TaW7 (P4/mmm) by r²SCAN (remark: metallic, and in good metals electrons carry most of the heat) => electronic thermal conductivity by Wiedemann Franz at 300 K 140 W/(m K), bulk over shear modulus 2.10, longitudinal sound speed 5.14 km/s, transverse sound speed 2.78 km/s, mean sound speed 3.10 km/s, Debye temperature 365 K, minimum lattice thermal conductivity 0.93 W/(m K)
SrTe(100)/monoclinic HfO₂(111̄) interface by r²SCAN+rVV10 with HSE06 band edges => valence offset (film less substrate) 2.98 eV, conduction offset (film less substrate) -0.489 eV
C11b PdTi₂, (100) biaxial strain, ε = -1.5% by PET-OMat-S (machine-learned potential) => lowest optical phonon at the zone centre (negative if imaginary) 153.1 cm⁻¹
In₂Te₃ (indium(III) telluride) (I4₁md) by HSE06 with spin–orbit coupling => undoped conductivity over relaxation time (a, 900 K) 0.00022 ×10¹⁸ per Ω m s, undoped conductivity over relaxation time (c, 900 K) 0.00014 ×10¹⁸ per Ω m s
MnCdGeO₄ (Pnma) by HSE => bulk modulus in HSE06 120 GPa, shear modulus in HSE06 37 GPa, Young's modulus in HSE06 102 GPa
Sn₂CuSrSe₄ (Cmcm) by r²SCAN+rVV10 => band centre from the Fermi level (filled shells, Se 4p) -3.03 eV
AlPO4 (P21) by r²SCAN0 => computed band gap 8.57 eV [measured: AlPO4 (phase not stated): optical gap = 8.1 eV]
GaZn₃Pt₄Ca₂ (P4̄m2) by r²SCAN => resistivity times mean free path along worst axis 23.8 ×10⁻¹⁶ Ω m²
ScMnCsCl₆ (P312) by r²SCAN+U+rVV10 => net moment 0.56 μB per atom
Na4Li5(BO3)3 (C2/c) by r²SCAN => volume 10.0 Å³ per atom [measured: volume = 10.00 Å³/atom (diffraction)]
Al₂CuAgO₄ (P6̄m2) by r²SCAN with spin–orbit coupling (remark: The undoped crystal's own electrons and holes change the coefficient by 10 μV/K or more up to 10¹⁸ per cm³ at 900 K, and the second set's often at heavier doping and lower temperature too. Those values hang on the gap, and on giving electrons and holes the same relaxation time. r2SCAN usually makes a gap too narrow. HSE06 gives these bands a gap of 2.34 eV) => undoped conductivity over relaxation time (900 K) 0.0069 ×10¹⁸ per Ω m s
ZrN(100) grown on Fe(110), fit 2 by r²SCAN+rVV10 => work of separation 2.73 J/m², shortest distance across 2.21 Å, contact potential -2.93 eV
indium vanadate-V, Sn atom occupying an In lattice site by r²SCAN with HSE06 band edges (remark: further charges may be stable) => unpaired electrons (charge +1) 0.00, unpaired electrons (charge 0) 1
SrBaSTe (R3m) by r²SCAN+rVV10 => mean electron mass 0.40 electron masses
Mg14TiCu (P-6m2) by r²SCAN => mean Bader basin volume (Mg) 16.3 Å³, mean Bader basin volume (Ti) 67.6 Å³, mean Bader basin volume (Cu) 40.1 Å³
BaAl₂O₄ (barium aluminate) (Pnma) by r²SCAN => energy of formation -3.01 eV per atom [measured: BaAl2O4 (P63): formation enthalpy = -557.88 kcal/mol (298 K)]